Computed values

- BeS (P42/mnm, no. 136): MACE-MPA-0 (machine-learned potential) highest zone-centre vibration of the computed cell 545.3 cm⁻¹
- PtGa3 (Cmcm): DFT-r2SCAN absorption of a small sphere in water (400 to 700 nm) 9.7 μm²/μm³, absorption of a small sphere in water (700 to 1350 nm) 3.7 μm²/μm³
- Ba2HfO4 (I4/mmm, no. 139), H_{i}: r2SCAN with HSE06 band edges transition level above valence band (+1/-1) 3.23 eV, transition level below conduction band (+1/-1) 1.62 eV
- Hf4CN2 (C2/m, no. 12): DFT-r2SCAN electrons per atom (filled shells, Hf 5d) 2.7, band centre from the Fermi level (filled shells, Hf 5d) -3.34 eV, electrons per atom (filled shells, C 2p) 3.3, band centre from the Fermi level (filled shells, C 2p) -3.62 eV, electrons per atom (filled shells, N 2p) 4.1, band centre from the Fermi level (filled shells, N 2p) -5.47 eV
- TmAgSe2 (P212121, no. 19), Zr_{Tm}: r2SCAN with HSE06 band edges zero phonon line (hole capture at charge 0) 1.29 eV, relaxation energy (hole capture at charge 0) 0.24 eV, mean phonon energy (hole capture at charge 0) 21 meV, lower bound on the Huang Rhys factor (hole capture at charge 0) 11.5, classical barrier to nonradiative capture (hole capture at charge 0) 1.15 eV, emission peak if radiative (hole capture at charge 0) 1.05 eV
- Ba2Zn2AsPO (Cm, no. 8): DFT-r2SCAN rms displacement at 298 K (O, a) 0.085 Å, rms displacement at 298 K (O, b) 0.113 Å, rms displacement at 298 K (O, c) 0.113 Å
- Ag2Nb3AsS6 (Amm2, no. 38): DFT-r2SCAN density 5.47 g/cm³
- YTiGe (I4/mmm): DFT-r2SCAN mean phonon frequency (Y) 141 cm-1, mean phonon frequency (Ti) 192 cm-1, mean phonon frequency (Ge) 160 cm-1
- cubic tantalum carbide (100) on a rhombohedral IGZO(11-20) substrate: r2SCAN+rVV10 with HSE06 band edges (remark: this method failed a lab check: a barrier's change between two metals on one substrate) electron barrier -0.08 eV, hole barrier 3.07 eV
- Ge24Se65Te11 glass: r2SCAN+rVV10 (remark: a learned potential made the glass; this method failed its lab check; its conductivities tend to be low) Allen-Feldman thermal conductivity (100 K) 0.115 W/(m K), Allen-Feldman thermal conductivity (150 K) 0.122 W/(m K), Allen-Feldman thermal conductivity (200 K) 0.125 W/(m K), Allen-Feldman thermal conductivity (250 K) 0.127 W/(m K), Allen-Feldman thermal conductivity (400 K) 0.129 W/(m K), Allen-Feldman thermal conductivity (500 K) 0.129 W/(m K)
- ScPSe3S (P-1, no. 2), F_{Se}, Wyckoff position 2i (0.12, 0.54, 0.79): r2SCAN+rVV10 with HSE06 band edges unpaired electrons (charge +1) 0.00, unpaired electrons (charge 0) 1, unpaired electrons (charge -1) 0.00
- PtAu2 (C2/m, no. 12), -2.4% uniaxial strain parallel to [100]: DFT-r2SCAN lowest optical phonon at the zone centre (negative if imaginary) 69.15 cm⁻¹
- Mg4Ir7As6 (Im-3m, no. 229): DFT-r2SCAN elastic constant (C11) 272 GPa, elastic constant (C12) 124 GPa, elastic constant (C44) 69.6 GPa
- Ag3AsS4 (P-43n, no. 218): DFT-r2SCAN energy above hull 34 meV/atom, cohesive energy 3.03 eV/atom, density 5.05 g/cm³
- Li2BeH4 (I-42m, no. 121): r2SCAN shifted to the HSE06 gap refractive index at long wavelengths 1.65, electronic permittivity 2.72, refractive index at 589 nm 1.68, birefringence at long wavelengths 0.022, birefringence at 589 nm 0.025, Abbe number 31
- MgGeN2 (I-42d, no. 122): DFT-HSE06 calculated band gap 3.96 eV [measured: MgGeN2 (Pna21): band gap = 4.28 eV (film, optical transmittance)]